Simulation summary

- monoclinic LaCuTeS [#14]: r²SCAN shifted to the HSE06 gap calculated onset above band gap 0.04 eV, onset of direct absorption at 10 per μm 2.27 eV, direct absorption at 589 nm 5.3 per μm, efficiency of an ideal solar cell 0.5 μm thick by direct absorption 29.8 %
- tetragonal KHCl2 [#140]: r²SCAN+D4 mean electronic relative permittivity 2.485, long-wavelength refractive index (mean over directions) 1.577, birefringence (extraordinary less ordinary index) -0.129
- rhombohedral YHf4S8 [#166]: r2SCAN interband ε2 (3 eV) 11, interband ε2 (5 eV) 3.9
- monoclinic La2InGaO6 [#14], wavelength: 193, thickness: 2000, diameter: 50, bias: 3, gap: HSE06, bands: semilocal: AMSET (on r²SCAN's bands) mobility of electrons in the photodiode 57.6 cm²/(V s), mobility of holes in the photodiode 3.7 cm²/(V s)
- orthorhombic Y3Cu2In9 [#71]: r2SCAN absorption of a small sphere in water (400 to 700 nm) 11 μm²/μm³, absorption of a small sphere in water (700 to 1350 nm) 3.8 μm²/μm³
- tetragonal Hg2GeSiP4 [#82], (0 0 1) surface plane, terminated by half a plane of P over HgGe, from the bulk band edges: r2SCAN surface electron affinity 4.32 eV
- tetragonal NbCu3 [#139]: LAK (remark: doubtful: it includes the strain energy of another functional's geometry) formation energy 0.14 eV/atom
- orthorhombic YbNiB4 [#55]: r2SCAN sizes of spin moments (with spin-orbit coupling, Yb) 0.17 μB
- Sc2BiTe [R-3m]: BEEF-vdW density of states within about 0.2 eV of the Fermi level 0.629 states/eV per atom, mean Fermi velocity 4.182 10⁵ m/s, shear modulus (Hill average) 31.05 GPa, Young's modulus (Hill average) 78.27 GPa, elastic constant C11 93.54 GPa, elastic constant C12 28.88 GPa
- orthorhombic Ba5P9 [#43], (0 1 0) surface plane, terminated by Ba over 2 P: r²SCAN+rVV10 tensile surface stress averaged over directions 0.6 N/m
- Nb(110) on CdF2(111) (fluorite type): r²SCAN+rVV10 with HSE06 band edges electron barrier -0.01 eV
- tetragonal CaAu2GaAl [#129]: r2SCAN electrons per atom (filled shells, Au 5d) 9.6, band centre from the Fermi level (filled shells, Au 5d) -5.34 eV, electrons per atom (filled shells, Ga 4s) 1.5, band centre from the Fermi level (filled shells, Ga 4s) -6.56 eV, electrons per atom (filled shells, Ga 4p) 2.7, band centre from the Fermi level (filled shells, Ga 4p) -3.11 eV
- triclinic Ca2PbTiSi2O10 [#2]: r2SCAN formation energy -2.85 eV/atom
- cubic C(111) grown on 3R-CuCrO2(1-102): r²SCAN+rVV10 shortest distance across 1.45 Å
- hexagonal PdV4S8 [#194]: r2SCAN mean Bader basin volume (Pd) 15.2 Å³, mean Bader basin volume (V) 9.0 Å³, mean Bader basin volume (S) 20.6 Å³
- rhombohedral CePaC2 [#166], (10-14) surface plane: r2SCAN (remark: on (10−14)) barrier to splitting gaseous N2 in r2SCAN 0.00 eV
- rhombohedral Mn2AuC [#166]: r2SCAN net magnetic moment 0.00 μB/atom
- rhombohedral SbI3(01-12)/cubic InP(111)B heterostructure: r²SCAN+rVV10 with HSE06 band edges valence offset (film less substrate) -0.185 eV, conduction offset (film less substrate) 0.622 eV
- Ba5In2 [Ibam]: r2SCAN magnetisation 0.001 T, spin polarisation at Fermi level 78 %
- zircon-type YbVO4: rev-vdW-DF2 volume 13.1 Å³/atom; vs experimental value: volume = 12.87 Å³/atom (diffraction)
- tetragonal Y3Mg4 [#139]: r2SCAN permittivity at 633 nm (ε1) -6.5, permittivity at 633 nm (ε2) 16
- monoclinic SrBiGaS4 [#11]: r²SCAN+rVV10 electrons per atom (filled shells, Bi 6s) 2.0, band centre from the valence band top (filled shells, Bi 6s) -9.85 eV, electrons per atom (filled shells, Bi 6p) 2.0, electrons per atom (filled shells, Ga 4s) 0.9, band centre from the valence band top (filled shells, Ga 4s) -8.02 eV, electrons per atom (filled shells, Ga 4p) 1.8
- orthorhombic LaRh [#63]: PBE+D3 formation energy -0.69 eV/atom; vs experimental value: formation enthalpy = -113 kJ/mol (298 K, high temperature calorimetry)
- monoclinic Tl2Hg2PtBr8 [#12]: r²SCAN+rVV10 band centre from the valence band top (filled shells, Pt 5d) -1.54 eV, electrons per atom (filled shells, Br 4p) 5.4, band centre from the valence band top (filled shells, Br 4p) -2.51 eV